Experiment gives MgSb2O6 (P42/mnm) an optical gap of 4.3 eV (powder, optical).
Q: What does evGW0@PBEsol give for MgSb2O6 (space group P-31m)?
A: The calculated E_g is 4.82 eV.

Task: estimate the r2SCAN result for In2PaVO8 (space group Cmmm).
Answer: calculated E_g 1.75 eV

Task: estimate the HSE06 result for Cr4GeS8 (space group F-43m).
Answer: calculated E_g 0.84 eV

Experiment gives YNbO4 (monoclinic fergusonite, C2/c) a band gap of 4.55 eV (powder, UV-vis diffuse reflectance).
Task: estimate the PBEsol result for tetragonal YNbO4 (space group I41/a).
Answer: calculated E_g 3.83 eV

Q: What does PBEsol+SOC give for RhPd3 (space group Cmmm)?
A: The calculated E_g is 0.00 eV.

Task: estimate the HSE06 result for V2MoO8 (space group C2/m) (at 8 GPa).
Answer: calculated E_g 0.90 eV

Q: What does HSE06+D3(BJ) give for MgSnO2 (space group I4mm)?
A: The calculated E_g is 3.05 eV.

Task: estimate the r2SCAN+D3(BJ) result for AuS2Cl (space group C222_1) (+0.5% uniaxial strain along [100]).
Answer: calculated E_g 1.19 eV

Q: What does HSE06 give for MgCdTe2 (space group P-4m2)?
A: The calculated E_g is 2.37 eV.

Q: What does r2SCAN give for Ta6W5Mn (space group Immm)?
A: The calculated E_g is 0.00 eV.

Task: estimate the r2SCAN result for YPd2In7 (space group I4/mmm).
Answer: calculated E_g 0.00 eV

Task: estimate the HSE06+D3 result for zircon ErVO4 (remark: 4f levels left out).
Answer: calculated E_g 4.60 eV

Q: What does HSE06 give for CrWN2 (space group R3m) (spins up-up-down)?
A: The calculated E_g is 0.00 eV.

Task: estimate the HSE06 result for BiInS (space group C2/m).
Answer: calculated E_g 0.71 eV

Task: estimate the HSE06 result for HfNi2Si2 (space group I4/mmm) (-1% uniaxial strain along [110]).
Answer: calculated E_g 0.00 eV

Task: estimate the HSE06 result for Sn5TeS4 (space group Cmc21).
Answer: calculated E_g 1.17 eV

Task: estimate the HSE06 result for Cu2O3 (space group Cmmm).
Answer: calculated E_g 0.00 eV

Q: What does r2SCAN+rVV10 give for Cs3Y2ScS6 (space group C2/m)?
A: The calculated E_g is 2.28 eV.

Task: estimate the r2SCAN result for Sn3SSe3Te2 (space group P3m1) (on the lattice of Pt3SSe3Te2).
Answer: calculated E_g 0.00 eV

Task: estimate the r2SCAN result for La2Rh5B4 (space group Fmmm).
Answer: calculated E_g 0.00 eV

Task: estimate the r2SCAN result for LiNd2OsO6 (space group P2_1/c) (remark: 4f levels left out).
Answer: calculated E_g 1.21 eV

Task: estimate the BLYP result for PdPt3O2Cl4 (space group C2/m).
Answer: calculated E_g 0.63 eV

Q: What does r2SCAN give for MgY4Se7 (space group Cm) (+2% uniaxial strain along [010]) (remark: doubtful: the cells may differ in a second way, such as a distortion that only some of them made, so their differences needn't come from the stated change)?
A: The calculated E_g is 1.10 eV.

When unstrained ZrS3 (ZrSe3 type, P21/m) is measured, the optical gap is 2.2 eV (optical absorption).
Q: What does HSE06+D3(BJ) give for ZrS3 (space group P21/m) (+1.5% uniaxial strain along [100])?
A: The calculated E_g is 1.91 eV.